Computed values

| crystal | space group | case | functional | result | observed |
|---|---|---|---|---|---|
| Y2Co3Ge | P6_3/mmc, No. 194 | - | r²SCAN | mean Co spin magnetic moment including the spin polarization it induces 1.18 μ_B | - |
| MgSnSb2 (101) surface | I-42d, No. 122 | top layer half a plane of Sb, then Mg, Sb and Sn, from the bulk band edges | r2SCAN+rVV10 | valence band maximum below the vacuum level 4.51 eV | - |
| ScAgCd2 | Fm-3m | - | rSCAN | volume per atom 19.7 Å³ per atom | - |
| CeEuN2 | R-3m | - | r²SCAN | unscreened Drude plasma frequency ħω_p 0.77 eV; lowest principal unscreened plasma frequency 0.59 eV; lowest plasmon energy ħω_pl 12.91 eV; solar absorptivity of the opaque material 69 %; visible light transmittance of a 10 nm film 47 %; spectral width of the hyperbolic regime 0.00 eV | - |
| SrSe2F10 | C2/c, No. 15 | - | r2SCAN+rVV10 and r2SCAN | dimensionless Fröhlich coupling strength for electrons 7.18; Fröhlich α (holes) 10.1; ⟨ħω_LO⟩ 48 meV | - |
| PdAuF4 | C2/c, No. 15 | - | r²SCAN | ⟨V_Bader⟩(Pd) 13.3 Å3; ⟨V_Bader⟩(Au) 21.4 Å3; ⟨V_Bader⟩(F) 14.6 Å3 | - |
| Ag2H6N2IBr | Pm, No. 6 | - | PET-MAD-S 1.6 (machine-learned potential) | shear sound speed (polycrystalline) 1.075 km s⁻¹; Debye temperature derived from elastic moduli 143.5 K | - |
| SnCl2 | C2/m, No. 12 | (100) biaxial strain, ε∥ = +2.4%, ε⊥ = 0 | HSE06 | theoretical bandgap 2.81 eV | unstrained SnCl2 (Pnma): band gap 3.9 eV (300 K, diffuse reflectance) |